Computed values

Compound; Symmetry; System; Functional; Remark; Result; measured
Zn₂ScSbO₆; R3; -; DFT (r2SCAN); -; "rms displacement of O along c at 298 K 0.084 Å; √⟨u_⊥c²⟩ of O at 298 K 0.074 Å"; -
Zn2PN3; Cmc21; -; HSE06 with spin-orbit coupling; -; "HSE06 spin-splitting energy ΔE at the CBM 0.000 meV; HSE06+SOC band gap 4.06 eV; valence-band-edge spin splitting calculated with HSE06 2 meV; linear spin-splitting coefficient at the conduction band minimum (HSE06) 0.00 eV Å; Eg^dir − Eg (HSE06+SOC) 0.79 eV; valley splitting energy at the top of the valence band with the HSE06 hybrid functional 2 meV"; band gap = 4.2 eV (powder, N K-edge X-ray emission and absorption spectroscopy)
Y₂CoRh; P4/mmm; -; DFT (r2SCAN); -; "CIELAB lightness L* 77; color coordinate a* 4; CIELAB b* 5; chroma C* 6"; -
V₂AtBr₅; C2; -; r²SCAN+U+rVV10 shifted to the HSE06 gap; -; "long-wavelength index of refraction 2.21; high-frequency dielectric constant ε∞ 4.90; refractive index at 589 nm 2.34; zero-frequency electronic birefringence Δn(0) 0.228; refractive-index anisotropy at 589 nm 0.746; direct optical absorption onset E_onset at 1 μm⁻¹ 1.98 eV"; -
Rb₃Ac₂UTe₆; C2/m; -; r²SCAN+rVV10; -; "U-site μ_spin magnitude (incl. SOC) 2.69 μ_B; total spin magnetic moment with spin-orbit coupling 2.89 μB per formula unit"; -
Ni3(AsO4)2; Cmce; -; r²SCAN+U; -; "opposite-spin valence band edge below the VBM 0.14 eV; fully spin-polarised energy range at the bottom of the conduction band 0.08 eV"; -
PbSi₂CGe₂; P3m1; +1% biaxial strain parallel to (112̄0); PET-OMat-S (machine-learned potential); -; lowest optical phonon frequency at Γ (imaginary shown as negative) 55.91 cm^-1; -
Sr2Pt3AgSi4; P-4m2; -; DFT (r2SCAN); -; "free-carrier plasma energy without interband screening 4.60 eV; minimum unscreened plasma energy over polarizations 2.53 eV; lowest plasmon frequency 15.43 eV; plasmonic figure of merit −ε′/ε″ at 633 nm 0.75; solar absorptivity of the opaque material 35 %; visible light transmittance of a 10 nm film 39 %"; -
Li₂FeSiO₄; Pnma; -; r²SCAN+U; -; electron band mass 0.67 m0; -
BaTmCuFeO₅; P4mm; element: Cu; PBEsol+U+V (U and V by linear response); 4f moments left out; highest PBEsol+U+V on-site magnetic moment 3.65 μ_B; -
ZrZn; Pm-3m; -; HSE06 + SOC; -; "Seebeck coefficient S of the undoped material at 300 K 35 μV K⁻¹; Seebeck coefficient S of the undoped material at 600 K 34 μV K⁻¹; Seebeck coefficient S of the undoped material at 900 K 21 μV K⁻¹"; -
Rb₂Se₂S; Cmc2₁; -; r²SCAN+rVV10 shifted to the HSE06 gap; -; "calculated optical absorption onset relative to Eg 0.27 eV; direct optical absorption onset E_onset at 10 μm⁻¹ 2.68 eV; α at 589 nm (direct transitions only) 0.75 per μm; ideal solar cell efficiency for a 0.5 μm thick absorber with direct absorption only 16.9 %"; -
InGaZnO₄; P2/m; nearest-neighbor Li_Zn–W_In pair, compositionally ordered alloy; hybrid DFT (HSE06); W_In(+3) may not be converged; "pair binding energy (energy released on pairing) for Fermi energy at the valence band edge 0.26 eV; pair binding energy (energy released on pairing) for Fermi energy at mid-gap 1.04 eV"; -
Cs2KMg2H7; I4/mmm; -; DFT (r2SCAN); -; "E_hull 15 meV per atom; E_coh 2.16 eV/atom; crystallographic density Dx 3.02 g cm⁻³"; -
Zr₃Cr₂Mn₇; R3̄m; -; DFT (r2SCAN); -; "C11 205 GPa; C12 31.2 GPa; C13 26.1 GPa; C33 168 GPa; C44 59.5 GPa; C14 1.1 GPa"; -
Ni₂CuIn; I4/mmm; -; DFT (r2SCAN); -; K0 162 GPa; -
Hf₆Ga₂B; P6̄2m; -; DFT (r2SCAN); -; bandgap calculated with spin–orbit coupling (SOC) 0.00 eV; -
RbGeTaS₅; P1̄; -; r²SCAN+rVV10; -; "C44 21.2 GPa; C55 14.4 GPa; C66 7.5 GPa; C14 -4.8 GPa; C15 3.3 GPa; C16 -0.5 GPa"; -
Sr₃HfTi₂O₉ (101̄2); P3̄m1; outermost layer half a layer of O, subsurface Sr₃HfTi₂O₃, from the bulk band edges; hybrid DFT (HSE06); -; surface ionization energy 7.08 eV; -
Zr₃SiO₈ (001); I4̄2m; outermost layer 2 O, subsurface ZrSi, from the bulk band edges; hybrid DFT (HSE06); -; surface electron affinity (EA) 3.00 eV; -
ordered HgSe₀.₅S₀.₅; Cmmm; -; DFT (r2SCAN); -; magnetization M 0.00 μ_B/atom; -
PbSb₂O₆(101̄2)/hexagonal GaN(112̄0) interface; -; -; r²SCAN+rVV10; -; "work of interfacial separation 1.51 J/m²; closest atomic contact across the interface 1.94 Å; dipole potential step across the interface -0.62 eV"; -
Na₂SrOsO₆; P2₁/c; -; r²SCAN + SOC; -; r2SCAN band gap with spin-orbit coupling 1.18 eV; -
ordered PtGe₀.₅Sn₀.₅ (100); Pmmn; 4.0 Å thick; DFT (r2SCAN); -; WF 4.82 eV; -